Simulation summary

Al2O3(100) (C2/m)/ZnTe(110) (F-43m) heterointerface by r2SCAN+rVV10 with HSE06 band edges → valence band discontinuity ΔEv (positive if higher in Al2O3) -2.52 eV, conduction band discontinuity ΔEc (positive if higher in Al2O3) 2.08 eV
La8Sn5S [I-4] by r2SCAN meta-GGA → EFG Vzz (S) 2.93 ×10²¹ V/m², η of the EFG at S 0.00, magnitude of e²qQ/h at the S site 4.92 MHz, highest zero-field quadrupole resonance frequency of the S nuclei 2.46 MHz
RbNaOs2O8 [C2/m] by r2SCAN meta-GGA → b-axis hole mass mh,b 11 mₑ
FePt2Ag [R-3m] by r2SCAN meta-GGA → ε″ (interband, 3 eV) 12, ε″ (interband, 5 eV) 5.6
KHfSe2F [P21/m] by r2SCAN with spin–orbit coupling → SOC-corrected r2SCAN band gap 1.59 eV
CaLaSeS [R3m] by r2SCAN+rVV10 → mean atoms-in-molecules (AIM) charge on Ca 1.46 e, mean atoms-in-molecules (AIM) charge on La 1.60 e, mean atoms-in-molecules (AIM) charge on Se -1.49 e, mean atoms-in-molecules (AIM) charge on S -1.57 e
CaLaAg2 [P4/mmm] by r2SCAN meta-GGA → L* 75, a* -1, color parameter b* 1, C*ab 1
K2AgI3 [Pnma] by r2SCAN+rVV10 → mean atoms-in-molecules (AIM) charge on K 0.84 e, mean atoms-in-molecules (AIM) charge on Ag 0.29 e, mean atoms-in-molecules (AIM) charge on I -0.66 e
Mg2TiRh3 [Cmmm] by r2SCAN meta-GGA → Ti 3d partial density of states at the Fermi level per eV per Ti atom 0.37, Rh 4d partial density of states at the Fermi level per eV per Rh atom 0.29
Sr4CuFe3O12 [Im-3m] by r2SCAN+U → occupation n_3d per Cu atom 9.0, EF-referenced center of mass of the occupied Cu 3d partial DOS -3.98 eV, occupation n_3d per Fe atom 5.6, EF-referenced center of mass of the occupied Fe 3d partial DOS -5.59 eV, occupation n_2p per O atom 5.1, EF-referenced center of mass of the occupied O 2p partial DOS -2.27 eV
BiSc4Te2Se [P2/m] by r2SCAN meta-GGA → occupation n_5s per Te atom 1.7, EF-referenced center of mass of the occupied Te 5s partial DOS -12.59 eV, occupation n_5p per Te atom 4.7, EF-referenced center of mass of the occupied Te 5p partial DOS -4.22 eV, occupation n_4p per Se atom 4.7, EF-referenced center of mass of the occupied Se 4p partial DOS -5.32 eV
AgCuS(110) (Cmcm) with a Rb2Te(110) (Fm-3m) overlayer, fit 2 by r2SCAN+rVV10 → interface separation energy 0.658 J m-2, minimum interfacial distance 2.56 angstrom, interfacial dipole energy -1.45 eV
Y4Ga2O9 [P21/c], yttrium self-interstitial (Y_i), in the growth that favours it most by r2SCAN with HSE06 band edges (remark: further charges may be stable) → formation energy at the VBM for charge state +3 -6.57 eV
a-Ta2O5, substitutional selenium on the oxygen site (Se_O), mean over sites by HSE06 hybrid DFT (remark: this method missed its lab check; a learned potential made the glass) → vertical charge transition level above the VBM, charge +1 to +2 0.75 eV, vertical charge transition level below the CBM, charge +1 to +2 4.14 eV, vertical charge transition level above the VBM, charge +1 to 0 3.60 eV, vertical charge transition level below the CBM, charge +1 to 0 1.29 eV, vertical charge transition level above the VBM, charge 0 to +1 1.00 eV, vertical charge transition level below the CBM, charge 0 to +1 3.89 eV
a-(La0.9Al0.1)2O3 by r2SCAN+rVV10 (remark: a learned potential made the glass) → Cahill-Pohl minimum thermal conductivity at 300 K 0.70 W m-1 K-1, Cahill-Pohl minimum thermal conductivity at high temperature 0.76 W m-1 K-1, longitudinal elastic wave speed 4.48 km s⁻¹, shear sound velocity 2.23 km s⁻¹
Ca5Ir2Zn5 [C2/m] by r2SCAN meta-GGA → real part of the dielectric function at 633 nm -4.0, ε2 at 633 nm 11
Y4MgGa12 [Im-3m] by r2SCAN meta-GGA → ε″ (interband, 3 eV) 16, ε″ (interband, 5 eV) 6.5
Bi(HSeO3)(SeO3) [Cc], electrons by HSE06 with spin–orbit coupling → S (600 K, doping 1e+18 cm⁻³) -681 uV/K, S (600 K, doping 1e+19 cm⁻³) -482 uV/K, S (600 K, doping 1e+20 cm⁻³) -284 uV/K, S (600 K, doping 1e+21 cm⁻³) -91 uV/K
MgYSn2 [P4/mmm], +1.5% shear strain between [001] and [110] by HISS → calculated bandgap energy 0.0 eV
KTaS4 [C2/c] by r2SCAN+rVV10 → splitting of the top two valence bands 0.21 eV
CaPtGe [P63/mmc] by MACE-MPA-0 (machine-learned potential) → atomic volume 21 Å³/atom; vs expt.: CaPtGe (Pnma): volume = 19.59 Å³/atom (diffraction)
Ba15SrCa4 [P4/mmm], (001) slab, top layer BaSr, then 2 Ba by r2SCAN meta-GGA → work function 2.4 eV
Si(111) (Fd-3m) with a CaSb2O6(11-20) (P-31m) overlayer, fit 2 by r2SCAN+rVV10 → interface separation energy 3.48 J m-2, minimum interfacial distance 1.62 angstrom, interfacial dipole energy 0.742 eV
PdCuAuIn [F-43m] by r2SCAN meta-GGA → plasma energy ħω_p 8.56 eV, RMS Fermi velocity 12.2 ×10⁵ m/s, ρλ 8.17 ×10⁻¹⁶ Ω m²